First-principles data

Calculations on MgZn₂S₃ (Cmc2₁, no. 36) with a hybrid's calculation of manganese's light (HSE06 ΔSCF on r²SCAN+U's structure, scaled to measurement) yield an emission energy E_em of Mn²⁺ of 2.193 eV.

With a hybrid's calculation of manganese's light (HSE06 ΔSCF on r²SCAN+U's structure, scaled to measurement), we obtain for Ba2MgF6 (I4/mmm) an emission energy E_em of Mn²⁺ of 1.98 eV.